Simulation summary

With HSE06, we obtain for SrCdAsH (P3m1) a computed band-gap energy of 1.85 eV.
Calculations on RbGd2AuO5 (P4/mbm) with PBE yield a magnetization M of 0.00 Bohr magnetons per atom.
Calculations on FePO4 (I-4) (start: r²SCAN) with spin-polarised G0W0@r2SCAN yield a G0W0 quasiparticle energy of the lowest unoccupied d level measured from EC (r2SCAN start) of 0.00 eV.
With r²SCAN, we obtain for Cs3Au3Sb2 (Cccm) a mean atomic volume of 40.6 A^3/atom.
With r2SCAN, of the electrons alone, at long wavelengths, we obtain for MgScAl3SiN6 (P2_1) an optical refractive index of 2.146 and an optical birefringence of 0.051.
With r²SCAN, we obtain for CaAs2O6 (P-31m) a magnetization M of 0.00 Bohr magnetons per atom.
With Boltzmann equation in r2SCAN, we obtain for RhSCl (F-43m) (temperature: 300) a Tr(κL)/3 (r2SCAN, T = 300 K) of 11.4 W/(m K).
Calculations on rock-salt lithium bromide (Fm-3m) with PBE yield a B0 of 26 GPa. In the lab, it shows a bulk modulus of 23.8 GPa (NaCl structure, 298 K, adiabatic).
Calculations on simple cubic elemental phosphorus with optB86b-vdW yield a density of 3.50 g/cc and a ΔE vs. competing phases of 66 meV per atom. In the lab, P (yellow, I-43m) shows a density of 1.828 g/cm³.
Calculations on NaCuFe2O4 (P21) (transition: Néel) with PBE force theorem, Monte Carlo yield a Néel temperature T_N from force-theorem exchange parameters of 1436 K.
Calculations on γ-titanium monoaluminide (at p = 4 GPa) with PET-OMAD-S (machine-learned potential) yield a mean atomic volume of 15.2 A^3/atom.
With r2SCAN+rVV10, we obtain for the (0001) surface of NaCuTe (P63/mmc) (remark: may be polar) an E_surf of 0.82 J m⁻².
Calculations on PtCd (P4/mmm) with PBEsol yield a computed band-gap energy of 0.00 eV.
Calculations on 3C-carborundum (F-43m) (at p = 6 GPa) with LDA yield a reciprocal of the direction-averaged inverse hole effective mass of 0.522 m_0. Measurements on SiC (3C, F-43m) at ambient pressure find a hole mass of 0.45 m_e.
Calculations on Cd2TeSe (P4/mmm) with rev-vdW-DF2 yield a B0 of 57 GPa.
With PET-OMat-S (machine-learned potential), we obtain for TiAgRu2 (I-4m2) a softest optical mode frequency at q = 0 (negative if unstable) of 69.43 1/cm.
Calculations on Cs3ZnI5 (I4/mcm) with r2SCAN+rVV10 yield an enthalpy of formation of -1.46 eV per atom.
With r2SCAN+D3, we obtain for BaZn2BiAs (Pnma) a density of 7.09 g/cc, a ΔE vs. competing phases of 11 meV per atom and a density of states at the Fermi level of 0.01 per eV per atom.
Calculations on AgBr5Cl4 (P-4) with r2SCAN+rVV10 yield a density of 3.69 g/cc and a cohesive energy Ec of 1.75 eV per atom.
With r²SCAN, we obtain for KNaSiF6 (Pna21) a mean atomic volume of 13.6 A^3/atom. When KNaSiF6 (Pnma) is measured, the volume is 13.94 Å³/atom (diffraction).
With r2SCAN+rVV10, we obtain for holmium oxide chloride (HoOCl) (R-3m) a density of 6.39 g/cc and a ΔE vs. competing phases of -116 meV per atom.
With PBE, we obtain for D022 titanium trialuminide a DOS within ~0.2 eV of EF of 0.430 states/eV per atom and a Fermi-surface average of vF of 4.653 10⁵ m/s.
With PBE, we obtain for distrontium copper trioxide (Sr2CuO3) (Immm) a maximum local moment m_max of 0.22 μ_B and a magnetisation μ0M of 0.00 T. In the lab, Sr2CuO3 (Immm) shows an ordered moment of 0.06 μB (orthorhombic chain cuprate, single crystal, for Cu, muon spin rotation and neutron diffraction).
With G0W0@r2SCAN, before the exciton, we obtain for ordered Cs0.5Rb0.5Br (R-3m) a computed G₀W₀ quasiparticle gap (excitonic effects neglected) of 7.29 eV.
Calculations on BeIBr (Pmm2) (temperature: 300, carriers: holes, doping: 19) with r2SCAN's bands with HSE06's correction to the gap (with spin-orbit coupling) yield a computed band gap with SOC of 3.45 eV.
Calculations on LuMgNi2As2 (P6_3/mmc) with r²SCAN yield a mean atomic volume of 16.2 A^3/atom.
Calculations on ordered Sn0.5Ge0.5S (P2_1/m) with rev-vdW-DF2 yield a magnetization M of 0.00 Bohr magnetons per atom.
Calculations on KLiCdO2 (P2_1/c) with r2SCAN+rVV10 yield an enthalpy of formation of -1.50 eV per atom.
With TPSS, we obtain for BaSn (Cmcm) a computed band-gap energy of 0.00 eV.
Calculations on Be10P2Se7 (P3m1) with r2SCAN+rVV10 yield a mean atomic volume of 16.2 A^3/atom.
With PBEsol, we obtain for α-gallia (R-3c) (at p = 12 GPa) an elastic tensor component C33 of 388.8 GPa, an elastic tensor component C44 of 97.85 GPa, a Poisson's ratio (Voigt–Reuss–Hill average) of 0.324, a longitudinal sound velocity vl (polycrystalline) of 7.856 km s⁻¹, a S-wave velocity of the polycrystalline material of 4.007 km s⁻¹ and a θD from the mean sound velocity of 636.4 K. When Ga2O3 (C2/m) at ambient pressure is measured, the Debye temperature is 738 K. When Ga2O3 (β, C2/m) at ambient pressure is measured, the Poisson's ratio is 0.295 (single crystal).
With r²SCAN, we obtain for Mn2Cu5Al (P4/mmm) a density of 7.51 g/cc, a ΔE vs. competing phases of 42 meV per atom, a cohesive energy Ec of 3.80 eV per atom and a density of states at the Fermi level of 0.39 per eV per atom.